Simulation summary

crystal  space group  case  experiment  functional  remark  result
Co3Zn  P4/mmm  -  -  SOGGA  -  polycrystalline longitudinal sound velocity 5.856 km s⁻¹; transverse elastic wave velocity in the polycrystal 3.090 km s⁻¹; Debye temperature (elastic) 464.6 K
zinc blende gallium nitride  -  Mg-for-Ga substitution, growth conditions giving the lowest defect formation energy  -  r2SCAN with HSE06 band edges  further charges may be stable  E_f(q = 0, EF = E_VBM) 2.15 eV; E_f(q = -1, EF = E_VBM) 2.56 eV
HfMo3  P4/mmm  -  -  HSE  -  C13 147.7 GPa; C33 371.8 GPa; C44 43.37 GPa; VRH Poisson's ratio 0.370; polycrystalline longitudinal sound velocity 5.157 km s⁻¹; transverse elastic wave velocity in the polycrystal 2.342 km s⁻¹
Rh5B4  P6_3/mmc  -  density = 9.6 g/cm³ (hexagonal, theoretical density)  r²SCAN  -  shear elastic modulus 91.8 GPa; Young's modulus 247 GPa; Poisson's ratio σ 0.35; mass density 9.57 g/cm^3; modulus of hydrostatic compression 266 GPa; universal anisotropy index A^U 1.3
Ba2LaRuO6  P-1  -  volume = 15.59 Å³/atom (diffraction)  GGA-PBEsol  -  volume 15.4 Å3/atom
InSb2Se(010)  P-1  t_film = 7.0 Å  -  DFT-LDA  -  surface electron affinity (EA) 3.88 eV
SnGe3Se3Te  Cm  (010) surface, 4.1 Å film  -  r²SCAN  -  avg. NN distance rNN 2.582 Å; separation of the film's two opposite outermost atomic planes 2.118 Å; shortest interatomic distance 2.517 Å
CuSnF6  P-1  -  -  r2SCAN+U  the magnetic order is undecided  site magnetic moment (max.) 0.80 μ_B; Js 0.00 T; energy of the lowest non-ferromagnetic order relative to the ferromagnetic state 0.0 meV per magnetic atom
interface between Ti5Ge3 and In2AsP(001)  -  -  -  r2SCAN with HSE06 band edges  this method failed a lab check: a barrier's change between two contacts on one III–V crystal; this method failed a lab check: a barrier's change between two nitrides or other such compounds on Si or Ge  n-type Schottky barrier 0.0738 eV; p-type Schottky barrier 0.677 eV
ErMg3Ni8(01-12)  R3m  non-spin-polarized  -  r²SCAN  -  γ_surf 1.86 J m⁻²
Ag2BeCl4  I-42m  -  -  r2SCAN+rVV10  -  highest-frequency Cl NQR line 7.15 MHz
TmZrSb  I4/mmm  -  -  r²SCAN  -  zz component of the Zr electric-field-gradient tensor in its principal axis system -2.78 ×10²¹ V/m²; quadrupole asymmetry parameter for zirconium 0.50; magnitude of CQ(Zr) 11.8 MHz; highest-frequency Zr NQR line 3.39 MHz; zz component of the Sb electric-field-gradient tensor in its principal axis system 1.78 ×10²¹ V/m²; quadrupole asymmetry parameter for antimony 0.00
Y3Pd2  R-3  -  -  r²SCAN  -  net spin moment 0.00 Bohr magnetons per atom
ZnNiPtO4  Imma  at 300 K  -  r2SCAN+U  -  a-axis lattice thermal conductivity of a single 100 nm grain 10 W m-1 K-1; κL ∥ b (within one 100 nm grain) 18 W m-1 K-1; lattice thermal conductivity κL of an individual 100 nm crystallite along the c axis 9.9 W m-1 K-1
Ag3(NO3)2(SCN)  P-1  -  -  r2SCAN shifted to the HSE06 gap  -  threshold energy for direct absorption of 1 per micrometer 3.78 eV; computed absorption onset energy minus bandgap 0.38 eV; threshold energy for direct absorption of 10 per micrometer 4.62 eV; α at 589 nm (direct transitions only) 0.00 per μm; ideal solar conversion efficiency of a 0.5 micron thick PV cell without phonon-assisted absorption 0.5 %
Si4GeSn3  P3m1  +0.8% biaxial strain in the (0001) plane  -  r²SCAN  -  density of states within about 0.2 eV of the Fermi energy 0.022 states/eV per atom; elastic strain energy 1.520 meV atom⁻¹; average in-plane normal stress (+ tensile, − compressive) 1.226 GPa
δ-Ni2Si(101)/hexagonal NbN(10-11) junction  -  -  -  r2SCAN+rVV10  -  work of separation 3.91 J m⁻²; minimum atom–atom distance between film and substrate 2.01 Å; interfacial contact potential 1.20 eV
LaRuRh  Imma  -  -  r²SCAN  -  lowest optical-branch frequency at the BZ center (negative for an imaginary mode) 78.26 cm-1
MnSc3S6  R3  S_i diffusion, path: the easiest that leads in all three directions  -  r2SCAN on a learned potential's paths  -  energy barrier for 3D migration 0.60 eV
YSc3InN5  Imm2  -  -  r²SCAN  -  mass density 5.485 g/cm^3; avg. NN distance rNN 2.275 Å; a-axis length 3.269 Å; cell length b 4.632 Å; cell length c 16.34 Å; mean distance d_avg of the 6 nearest atoms from the In site 2.356 Å
Ba3Mg4Ga4  Immm  -  -  r²SCAN  -  interband imaginary permittivity ε″ at 0.5 eV 50; interband imaginary permittivity ε″ at 0.75 eV 34; interband imaginary permittivity ε″ at 1 eV 22; interband imaginary permittivity ε″ at 1.25 eV 17; interband imaginary permittivity ε″ at 1.5 eV 19; interband imaginary permittivity ε″ at 2 eV 23
Ba4Zr3PbO12  Im-3m  uniaxial [111] strain of +1.6%, laterally clamped  -  SevenNet-l3i5 (machine-learned potential)  without LO-TO splitting  highest optical phonon frequency at Γ 715 cm-1
CsMg3CdAs3  Pmm2  -  -  r2SCAN+D3(BJ)  -  hole effective mass (harmonic mean over directions) 1.294 mₑ
skutterudite cobalt triphosphide  -  -  band gap = 0.43 eV (skutterudite, 298 K)  revPBE+D3  -  computed band-gap energy 0.00 eV
CuClF2  P-1  -  -  r2SCAN+rVV10  -  zz component of the Cu electric-field-gradient tensor in its principal axis system -17.6 ×10²¹ V/m²; quadrupole asymmetry parameter for copper 0.16; magnitude of CQ(Cu) 93.5 MHz; highest-frequency Cu NQR line 47.0 MHz; zz component of the Cl electric-field-gradient tensor in its principal axis system 56.2 ×10²¹ V/m²; quadrupole asymmetry parameter for chlorine 0.01
CuC10N2H8Cl4  P-1  -  -  r2SCAN+rVV10  -  elastic constant C11 22.8 GPa; elastic constant C12 7.7 GPa; elastic constant C13 6.7 GPa; elastic constant C22 21.5 GPa; elastic constant C23 15.2 GPa; elastic constant C33 20.6 GPa
CaNp4O12  C2/m  -  -  r²SCAN  -  energy above hull (E_hull) 66 meV atom⁻¹; E_coh per atom 6.30 eV atom⁻¹; mass density 7.09 g/cm^3; E_form (SOC) -3.193 eV atom⁻¹
Mg5Cd3C4  P-43m  -  -  r²SCAN  -  conduction-band effective mass 0.06 mₑ
2H-molybdenum disulfide  P6_3/mmc  In-for-Mo substitution  -  HSE  further charges may be stable  (-/0) defect level above the top of the valence band 0.45 eV; (-/0) defect level below the bottom of the conduction band 1.00 eV
Hf2V3Si4  P2_1/c  -  -  r²SCAN  -  shear elastic modulus 125 GPa; Young's modulus 305 GPa; Poisson's ratio σ 0.22; mass density 7.88 g/cm^3; modulus of hydrostatic compression 183 GPa; universal anisotropy index A^U 0.10
Ba2ZnN2  I4/mmm  Pm on Ba's site  -  HSE  further charges may be stable; 4f levels left out  (0/+) defect level above the top of the valence band 1.26 eV; (0/+) defect level below the bottom of the conduction band 0.01 eV
Ca3Fe2Mo2O12  P1  -  -  r2SCAN+U  -  energy offset ΔE to the next same-spin valence band 0.02 eV